Computed values

Q: What does DFT (r2SCAN) give for orthorhombic Cd₂ZnS₃ (100) (Imm2, orthorhombic) (terminated by Cd₂ZnS₃ over Cd₂ZnS₃)?
A: The out-of-plane displacement of outer cadmium atoms (positive away from the slab centre) is -0.41 Å and the out-of-plane displacement of outer zinc atoms (positive away from the slab centre) is -0.52 Å.

Measurements on MnFeCrO4 (spinel, Fd-3m) find a saturation moment per atom of 0.0357 μB.
Q: What does r2SCAN+U give for MnFeCrO4 (P4122)?
A: The net spin moment is 0.43 μ_B/atom.

Q: What does r2SCAN+rVV10 shifted to the HSE06 gap give for CsPbAsBr6 (P312)?
A: The no(589 nm) is 2.18 and the n (E ∥ c, λ = 589 nm) is 2.13.

Q: What does DFT (r2SCAN) give for tetragonal Fe₂BeSi (I4/mmm, tetragonal)?
A: The shear modulus is 112 GPa and the modulus of elasticity is 267 GPa.

Experiment gives unstrained Ga5PAs4 (alloy, F-43m) a band gap of 1.62 eV (300 K).
Q: What does SCAN give for tetragonal Ga₅PAs₄ (I4̄m2, tetragonal) (biaxial ε∥ = -0.8%, (001) plane)?
A: The calculated Eg^dir is 0.912 eV.

Q: What does DFT (r2SCAN) give for V2Cr2C3 (C2/m)?
A: The mean V on-site force constant is 264 N/m, the mean Cr on-site force constant is 240 N/m and the mean C on-site force constant is 289 N/m.

Task: estimate the DFT (PBEsol) result for tetragonal BaTeSe₂ (P4mm, tetragonal).
Answer: D(E) averaged from about 0.4 eV below to about 0.4 eV above EF 0.205 states/eV per atom

As measured, Cr3C2 (Pnma) has a shear modulus of 182 GPa (polycrystal, ultrasonic interferometry), a Young's modulus of 370 GPa (orthorhombic) and a Poisson's ratio of 0.28.
Task: estimate the DFT (PBEsol) result for orthorhombic Cr₃C₂.
Answer: isotropic shear modulus 186 GPa, Young's modulus (isotropic average) 474 GPa, Poisson's ratio of a randomly oriented polycrystal 0.274, elastic constant C11 533 GPa, elastic constant C12 242 GPa and elastic constant C13 250 GPa

Q: What does DFT (r2SCAN) give for monoclinic Sc₃S₄ (C2/m, monoclinic)?
A: The reflectivity (450 nm) is 23 %, the reflectivity (550 nm) is 17 %, the reflectivity (633 nm) is 14 % and the reflectivity (650 nm) is 13 %.

Q: What does hybrid DFT (HSE06) give for Sn on the Bi site in orthorhombic YBiO₃ (Pnma, orthorhombic)?
A: The (+/-) transition level above the valence band is 2.01 eV and the (+/-) transition level below the conduction band is 1.93 eV.

Q: What does DFT (r2SCAN) give for orthorhombic MgPd₆Ag₅ (Cmmm, orthorhombic)?
A: The N(EF) is 0.37 per eV per atom.

Task: estimate the GFN1-xTB (tight binding) result for In5AlP4As2 (P3m1) (+2.4% biaxial strain in the (0001) plane, other dimensions held).
Answer: min. optical phonon freq. at Γ (imag. as negative) 26.37 cm^-1